Simulation summary

CrMoNi10 in I4/mmm by DFT-PBEsol => magnetic moment per atom 0.37 Bohr magnetons per atom
YTiRuO6 in P2_1/m by DFT-r2SCAN => magnetic moment per atom 0.00 Bohr magnetons per atom
Mg3Zr5 in Cmmm by DFT-r2SCAN => magnetic moment per atom 0.00 Bohr magnetons per atom
MgCoF5 in C2/c by r2SCAN+U => magnetic moment per atom 0.00 Bohr magnetons per atom
WCrO4(0 1 0) in Cmmm, 10.0 Å thick by DFT-HSE06 (remark: not the ground state) => magnetic moment per atom 0.61 Bohr magnetons per atom
Sr3OsO6 in P-1 by DFT-r2SCAN => magnetic moment per atom 0.00 Bohr magnetons per atom; vs experiment: Sr3OsO6 (cubic B-site-ordered double perovskite, Fm-3m): saturation moment per atom = 0.077 μB (film, 1.9 K, SQUID-VSM magnetometry)
CrCo8 in I4/mmm by DFT-r2SCAN (remark: doubtful: the cell isn't fully relaxed) => magnetic moment per atom 1.86 Bohr magnetons per atom
Ta3W(PO4)6 in R3 by r2SCAN+U => magnetic moment per atom 0.09 Bohr magnetons per atom
CsAuMnTe2 in Cmme by PBEsol+U+SOC (remark: not the ground state) => magnetic moment per atom 1.00 Bohr magnetons per atom
TiNbFe4Sn2 in P4/mmm by DFT-r2SCAN => magnetic moment per atom 0.00 Bohr magnetons per atom
FeRhSn4 in I422 by DFT-r2SCAN => magnetic moment per atom 0.00 Bohr magnetons per atom
Ni6PdPt5 in Immm by DFT-r2SCAN => magnetic moment per atom 0.64 Bohr magnetons per atom
CaMg2MnSe4 in Fmmm by DFT-PBEsol (remark: doubtful: it relaxed to a cell whose proportions differ from the given one's by over 8%) => magnetic moment per atom 0.00 Bohr magnetons per atom
YMnIn5 in P4/mmm by DFT-r2SCAN => magnetic moment per atom 0.00 Bohr magnetons per atom
KTlAgCl6 in C2 by r2SCAN+rVV10 => magnetic moment per atom 0.00 Bohr magnetons per atom
CdZnTe2 in P-4m2 by r2SCAN+rVV10 => magnetic moment per atom 0.00 Bohr magnetons per atom